Simulation summary

AlBPSb [P3m1, No. 156] | PET-MAD-S 1.6 (machine-learned potential) | B0 87 GPa
rock-salt ThC | r²SCAN+rVV10 | B0 141 GPa; vs experiment: bulk modulus 109 GPa
fcc Pd | PET-OMAD-S (machine-learned potential) | B0 206 GPa; vs experiment: bulk modulus 195 GPa
ordered LaAs0.75P0.25 [Pm-3m, No. 221] | LDA | B0 77 GPa
Ca2PI [R-3m, No. 166] | r²SCAN+rVV10 | B0 38 GPa
ZnHgSTe [P3m1, No. 156] | Stillinger-Weber (force field) | B0 65 GPa
C40 CrSi2 [P6222, No. 180] | PBEsol | B0 211 GPa; vs experiment: bulk modulus 172 GPa (single crystal)
ScAlSi [Cmcm] | r2SCAN | B0 104 GPa
LiBO2 [P21/c, No. 14] | r²SCAN+rVV10 | B0 68 GPa
RuPtAgAl [F-43m, No. 216] | PET-OMAD-S (machine-learned potential) | B0 199 GPa
TiNb2N3 [P-6m2, No. 187] | MACE-MPA-0 (machine-learned potential) | B0 347 GPa
theta-Al2Cu [I4/mcm, No. 140] | PBEsol | B0 109 GPa; vs experiment: bulk modulus 113.4 GPa (4.2 K, ultrasonic pulse-echo)
NbTcN [P4/nmm], no spin | r2SCAN | B0 316 GPa
ErIr2Si2 [P4/nmm, No. 129] | PBE | B0 184 GPa
ordered Ga0.5Al0.5N [P4/mmm, No. 123], +1.5% uniaxial strain along [110] | PBEsol | B0 241 GPa
Li4Zn4PN3 [P-43m] | PBEsol | B0 103 GPa
LaPd2BiSb [P4/nmm, No. 129] | r2SCAN | B0 91 GPa
Hf2TiNbN4 [I-4m2] | PBEsol | B0 295 GPa
blue gold (AuIn2) | PBEsol | B0 70 GPa
WNiSi [Cmcm, No. 63] | r2SCAN | B0 290 GPa
Si2CSn [Fmm2], -1% uniaxial strain along [001] | PBEsol | B0 102 GPa
ordered CdTe0.5Se0.5 [P-4m2, No. 115] | PET-OMAD-S (machine-learned potential) | B0 45 GPa
hexagonal close-packed Tl | PBEsol | B0 37 GPa; vs experiment: bulk modulus 35.9 GPa (300 K)
CdAg [Pm-3m, No. 221] | PBEsol | B0 97 GPa